ordered Hg0.2Cd0.8Se (#156) was studied in r²SCAN+rVV10, where its average volume per atom equals 28.5 Å^3/atom.

Within r²SCAN, YSc2Ru2 (P4/mbm) is found to have an average volume per atom of 19.3 Å^3/atom.

In the lab, In2Ge2O7 (C2/m) shows a volume of 12.54 Å³/atom (diffraction). Within r²SCAN, thortveitite-type In2Ge2O7 is found to have an average volume per atom of 13.0 Å^3/atom.

NaPrRuH6 (#131) was studied in GGA-PBEsol, where its average volume per atom equals 10.0 Å^3/atom.

Within PET-OMat-S (machine-learned potential), Mo2AlN (#194) is found to have an average volume per atom of 12.9 Å^3/atom.

Within r²SCAN, YThGe2 (#63) is found to have an average volume per atom of 25.7 Å^3/atom.

Within r²SCAN, Y3Pt (#62) is found to have an average volume per atom of 28.1 Å^3/atom.

Ba8PdZn2 (C2/m) was studied in r²SCAN, where its average volume per atom equals 43.6 Å^3/atom.

double perovskite La2CoIrO6 was studied in r²SCAN+U, where its average volume per atom equals 12.6 Å^3/atom.

MgSe (#136) was studied in BEEF-vdW, where its average volume per atom equals 28.3 Å^3/atom.

Sc4GeSe3 (#139) was studied in r²SCAN, where its average volume per atom equals 20.5 Å^3/atom.

Within r²SCAN, Ce2MnCoSb2O2 (Pm) is found to have an average volume per atom of 19.9 Å^3/atom.

Within LDA, Zn2SnGeO6 (#146) is found to have an average volume per atom of 10.2 Å^3/atom.

Experimentally, Ga2Se2Te (I41md) has a volume of 28.26 Å³/atom (diffraction). Within GGA-PBEsol, Ga2Se2Te (Immm) is found to have an average volume per atom of 23.9 Å^3/atom.

NbAu4 (#166) was studied in GGA-PBEsol, where its average volume per atom equals 17.1 Å^3/atom.

Within r²SCAN, CaLa2Cu3 (#123) is found to have an average volume per atom of 23.6 Å^3/atom.

Within r²SCAN+rVV10, Hg2CdSe3 (#9) is found to have an average volume per atom of 28.8 Å^3/atom.

HfZr5N5 (#12) was studied in r²SCAN, where its average volume per atom equals 13.1 Å^3/atom.

Within r²SCAN, InCr4Se8 (#216) is found to have an average volume per atom of 22.9 Å^3/atom.

Within r²SCAN, Y4Hf3 (#139) ((001) plane strained biaxially by +1%) is found to have an average volume per atom of 28.0 Å^3/atom.

Within GGA-PBEsol, LaYTa2O8 (#5) is found to have an average volume per atom of 12.8 Å^3/atom.

MnFe3N4 (I-42m) was studied in r²SCAN, where its average volume per atom equals 10.9 Å^3/atom.

Within r²SCAN+rVV10, In(SeO3)Cl (Pbca) is found to have an average volume per atom of 16.7 Å^3/atom.

Within SevenNet-l3i5+D3(BJ) (machine-learned potential), PICl6 (#113) (pressurized to 4 GPa) is found to have an average volume per atom of 24.4 Å^3/atom.